DFT results

NaMgSb (space group P4/nmm, #129) by r2SCAN+rVV10 => magnetization M 0.00 μB per atom
ordered Mg₀.₅Cd₀.₅ (space group Pm3̄m, #221) by r2SCAN+rVV10, for the best-conducting or the mean polarisation => first plasmon energy E_p (best-conducting or mean polarisation) 9.06 eV
K₂UO₄ (space group I4/mmm, #139), element: O by r2SCAN, with a core hole => mean E_B(O 1s) with the core hole included 528.21 eV, ΔE_B of O 1s (max − min over sites) 0.23 eV
Sr₂CoOsO₆ (space group P1̄, #2) by r2SCAN+U => calculated bandgap energy 0.00 eV
LaBiTe₃ (space group C2/m, #12) by hybrid DFT (HSE06) => calculated bandgap energy 1.13 eV
BaPdC₃ (space group P6/mmm, #191) by DFT (PBEsol) => magnetization M 0.00 μB per atom
Nb₂MoB₂ (space group P4/mbm, #127) by DFT (PBE) => mass density 8.20 g/cm³, energy above the convex hull of competing phases -30 meV atom⁻¹, cohesive energy 7.23 eV atom⁻¹, N(E_F) 0.28 per eV per atom
cubic antiperovskite Ca₃SbN by r2SCAN, without spin-orbit coupling => average electron effective mass 0.29 mₑ
Th₂Al₂C₃ (space group C2/m, #12) by DFT (PBEsol) => mass density 8.52 g/cm³, N(E_F) 0.23 per eV per atom
SiGe (space group P-3m1), +3% biaxial strain in the (0001) plane, other dimensions held by GFN1-xTB (tight binding) => energy relative to the unstrained structure 21.89 meV atom⁻¹, average of the two in-plane principal stresses (tension taken as positive) 4.599 GPa
Pt2MnAl (space group P4/mmm) by DFT (r2SCAN) => magnetization M 0.00 μB per atom
Tl₂MgO₂ (space group P3̄m1, #164) by r2SCAN+rVV10 => volume 16.5 Å³/atom
La₂TiVO₆ (space group C2/m, #12) by r2SCAN+U => mass density 6.35 g/cm³, energy above the convex hull of competing phases 9 meV atom⁻¹
IOF₃ (space group Cm, #8) by r2SCAN+rVV10 => enthalpy of formation -1.30 eV atom⁻¹
CsBa2Ta3O10 (space group P4/mmm) by hybrid DFT (HSE06) => calculated E_g^dir 3.80 eV
SrSiH (space group Cmcm) by DFT (r2SCAN) => degree of current spin polarization (negative when minority-spin dominated) 0.0 %
KCrCl₃ (space group C2/c, #15) by r2SCAN+U => largest local moment 3.47 μB, saturation magnetization 0.38 T, E(lowest non-FM order) − E(FM) 6.3 meV per magnetic atom
GaAl2P2As (space group Cm) by DFT (PBEsol) => a-axis length 12.97 angstrom, unit-cell edge length b 3.913 angstrom, c lattice constant 5.527 angstrom, mass density 3.410 g/cm³, mean distance to the closest neighbouring atom 2.377 angstrom, lattice angle β of the conventional cell 115.2 deg
InGa2Al5N8 (space group P-42m), -1.5% biaxial strain in the (001) plane by DFT-LDA => hole effective mass (harmonic mean over directions) 0.561 mₑ
SbCl₅ (space group P6₃/mmc, #194), scheme: TS, parts: molecules by PBE+TS => volume in PBE+TS 33.49 Å³ per atom, lattice energy in PBE+TS 49.5 kJ/mol [experiment: volume = 31.50 Å³/atom (diffraction)]
NaMgP (space group P4/nmm), temperature: 300 by DFT (PBEsol) => largest principal value of the PBEsol BTE lattice thermal conductivity tensor at room temperature 2.58 W/mK, lowest directional κ_L at room temperature from the PBEsol phonon Boltzmann transport equation 1.65 W/mK, ratio of κ_ph in the most conductive direction to that in the least conductive (300 K, Boltzmann equation, PBEsol) 1.57, PBEsol-BTE mean phonon thermal conductivity at room temperature neglecting phonon-isotope scattering 2.29 W/mK, PBEsol-BTE average phonon linewidth normalized by frequency at room temperature 5.6 %, Λ_50 (PBEsol phonon BTE, 300 K) 4.7 nm
CsCuBeS₂ (space group Cmme, #67) by DFT (r2SCAN) => mass density 3.98 g/cm³, cohesive energy 3.87 eV atom⁻¹
CaCuAl (space group P6̄m2, #187) by DFT (PBEsol) => magnetization M 0.00 μB per atom
MgS2 (space group Pbca) by DFT (r2SCAN) => magnetization M 0.00 μB per atom
Nb₂CGa MAX phase (space group P6₃/mmc, #194) by DFT (r2SCAN) => enthalpy of formation -0.64 eV atom⁻¹
Li2TiGeO5 (space group P-1) by an optimally tuned hybrid (PBE-based) => tuned short-range Hartree–Fock exchange fraction 23.4 %, position variance ⟨r²⟩ − ⟨r⟩² of the tuning Wannier function 1.10 Å²
NaCaSb (space group F-43m) by DD-r2SCANH with spin-orbit coupling => E_g^dir − E_g (DD-r2SCANH) 0.35 eV
Ce₃Y₄O₁₂ (space group P1̄, #2) by DFT (r2SCAN) => enthalpy of formation -3.78 eV atom⁻¹
Mg₂Si (space group Cmcm, #63) by DFT (PBE) => mass density 2.20 g/cm³, energy above the convex hull of competing phases 211 meV atom⁻¹, cohesive energy 2.47 eV atom⁻¹, N(E_F) 0.43 per eV per atom [experiment: Mg2Si (cubic, Fm-3m): density = 1.94 g/cm³ (298 K)]
NiVO(PO4) (space group C2/c) by DFT (r2SCAN) (remark: the magnetic order is undecided) => largest local moment 1.68 μB, saturation magnetization 0.54 T, E(lowest non-FM order) − E(FM) 1 meV per magnetic atom
Ca₃UN₄ (space group I4/mmm, #139) by hybrid DFT (HSE06) => calculated E_g^dir 2.61 eV
Cs2CaMgF6 (space group Fm-3m) by hybrid DFT (HSE06) => calculated E_g^dir 9.63 eV